First-principles data

compound	method	calculated minimum direct energy gap [eV]	calculated E$_{g}$^SOC [eV]	measured
fluorite neptunium(IV) oxide	r²SCAN+U	1.67	1.42	NpO2 (Fm-3m): optical gap 2.85 eV (give or take 0.1, at room temperature, by optical absorption, on an epitaxial film)